composition, source, volume of the conventional unit cell [Å³]
"Mg2Ce (MgCu2 type, Fd-3m, Z = 8)", measured, 658.5
"Ga2Pt (Fm-3m, Z = 4, polycrystal, Guinier powder XRD)", measured, 208.6
"Cs3Nb2Se11 (P21/c, 64 atoms per cell, 296 K, diffraction)", measured, 2114
"C10H8CdI2N2 (Cmmm, 46 atoms per cell, 270 K, diffraction)", measured, 643.3
"K3B3O6 (R-3c, hexagonal axes, 72 atoms per cell, X-ray diffraction)", measured, 1035
"NiS (P63/mmc, 4 atoms per cell, diffraction)", measured, 54.41
"TiH8N2F5 (Pnma, Z = 4, 293 K, diffraction)", measured, 531.8
"V6Ni16Si7 (Th6Mn23 type (G phase), Fm-3m, Z = 4)", measured, 1387